Within r2SCAN+rVV10 with HSE06 band edges, the V_As defect in tetragonal magnesium gallium tin arsenide (MgGa₂SnAs₄) (space group I4̄2m) is found to have a transition level above valence band (+1/0) of 0.86 eV, a transition level below conduction band (+1/0) of 0.31 eV, a transition level above valence band (0/-1) of 0.91 eV and a transition level below conduction band (0/-1) of 0.26 eV.

Within r2SCAN+rVV10, bcc Li(100) deposited on cubic ErSb(100) is found to have a work of separation of 1.07 J/m², a shortest distance across of 2.81 Å and a contact potential of -1.04 eV.

tetragonal Sr₄CaMg₅ intermetallic (space group P4/mmm) was studied in r2SCAN, where its interband ε2 (3 eV) equals 4.5 and its interband ε2 (5 eV) equals 1.5.

Within RPBE, B19 TiPd is found to have an energy of formation of -0.52 eV per atom.

Within r2SCAN, tetragonal tungsten manganese boride (W₂MnB₂) (space group P4/mbm) is found to have a states at the Fermi level per eV per atom of its element (W 5d) of 0.44, a states at the Fermi level per eV per atom of its element (Mn 3d) of 0.57 and a states at the Fermi level per eV per atom of its element (B 2p) of 0.055.

WC-type MoP(101̄0) deposited on PbFCl-type BaHBr(001) was studied in r2SCAN+rVV10 (remark: this method failed a lab check: work of separation), where its work of separation equals 0.308 J/m².

Within r2SCAN+SOC, holes in CaZnSn (space group P63/mmc) (remark: The undoped crystal's own electrons and holes change the coefficient by 10 μV/K or more up to 10²⁰ per cm³ at 300 K, up to 10²⁰ at 600 K and up to 10²⁰ at 900 K, and the second set's often at heavier doping and lower temperature too. Those values, of which some even have their sign reversed, hang on the overlap, and on giving electrons and holes the same relaxation time. r2SCAN can close a real gap. HSE06 gives these bands no gap) is found to have a highest power factor over relaxation time (300 K) of 5.1 ×10¹⁰ W/(m K² s), a highest power factor over relaxation time (600 K) of 15 ×10¹⁰ W/(m K² s) and a highest power factor over relaxation time (900 K) of 26 ×10¹⁰ W/(m K² s).

The neutral V_O defect in scheelite ZrGeO₄ was studied in HSE06, where its change of the net moment by a vacancy equals 0.00 μB.

Within r2SCAN, rhombohedral ScTi₄Co₃Pd₁₂ intermetallic (space group R3m) (remark: the magnetic order is undecided) is found to have a largest atomic moment of 1.63 μB, a magnetisation of 0.13 T, a size of the spin polarisation at Fermi level of 50 % and a lead of parallel spins over the best other order of 1 meV per magnetic atom.

orthorhombic Y₂Ti₃MnAl₄C₂ (space group Fmmm) was studied in r2SCAN (remark: not the ground state; without LO-TO splitting), where its top optical phonon equals 621 cm⁻¹.

hexagonal BaGe₃O₄ (space group P6̄2c) ((101̄0)-plane biaxial strain: +2.4%, cell clamped out of plane) was studied in PET-OMat-S (machine-learned potential), where its energy relative to the unstrained cell equals 6.918 meV/atom and its mean in-plane stress, positive in tension equals 2.322 GPa.

Within r2SCAN, a (101)-oriented surface of tetragonal lanthanum scandium silicide (LaScSi) (space group I4/mmm) (terminated by half a layer of Sc over La) is found to have an outer atoms move out from slab middle (Sc) of -0.13 Å.

orthorhombic Sr₂OI₂ (space group Ibam) was studied in r2SCAN+rVV10, where its density-of-states mass of the electrons equals 0.52 mₑ, its density-of-states mass of the holes equals 3.23 mₑ, its electrons' least distance to the next band, among the states near their edge equals 1.16 eV, its electron mass in the lightest direction equals 0.41 mₑ, its electron mass in the heaviest direction equals 0.84 mₑ and its distance from the electrons' edge to the other spin's equals 0.00 eV.

Within r2SCAN+SOC, triclinic C₂₀H₂₆FNO₂ (space group P1) is found to have a valence spin splitting of 0.00 meV and a conduction spin splitting of 0.00 meV.

Within r2SCAN+rVV10, the (110) surface of TmSb (space group Fm-3m) (ending in TmSb over TmSb) is found to have a work function of 4.14 eV.

orthorhombic BaIn₂GaSn intermetallic (space group Imm2) was studied in r2SCAN, where its volume equals 29.2 Å³ per atom.

Within r2SCAN, monoclinic neodymium erbium sulfide (NdEr₃S₆) (space group P2₁/m) is found to have a nearest neighbours (Er–S) of 2.63 Å and a nearest neighbours (Nd–S) of 2.89 Å.

rhombohedral Zr₃VFe₈ intermetallic (space group R3m) was studied in r2SCAN, where its net moment equals 1.10 μB per atom.

monoclinic C₆NH₆Br₃ (space group P2₁/m) (-1% (001) biaxial strain) was studied in r2SCAN+D3(BJ) (remark: doubtful), where its hole mass (harmonic mean over directions) equals 2.179 m_e.

Within r2SCAN with HSE06 band edges, Dy on Y's site in Sr6Y2Al4O15 (space group C2) (in the growth that favours it most) is found to have a formation energy with Fermi level in mid gap of -0.07 eV.

121Sb Mössbauer spectroscopy of ilmenite AgSbO₃ was studied in r2SCAN, where its isomer shift against InSb (Sb) equals 7.46 mm/s, its quadrupole coupling (Sb) equals -1.72 mm/s, its field gradient Vzz (Sb) equals 3.93 ×10²¹ V/m² and its field gradient's asymmetry (Sb) equals 0.00.

hexagonal La₇Pd₃ intermetallic (space group P6₃mc) was studied in r2SCAN, where its resistivity at 300 K (a) equals 390 μΩ cm and its resistivity at 300 K (c) equals 220 μΩ cm. As measured, it has a resistivity of 201.1 μΩ cm (hexagonal Th7Fe3-type, 300 K, electrical transport).

monoclinic Zr₂PbGeS₆Se₂ (space group Cm) (under 3 GPa) was studied in r2SCAN+D3(BJ) (remark: without LO-TO splitting), where its top optical phonon equals 534 cm⁻¹.

monoclinic lithium calcium ruthenium oxide (LiCa₂RuO₆) (space group P2₁/c) was studied in r2SCAN, where its states at the Fermi level equals 0.39 per eV per atom.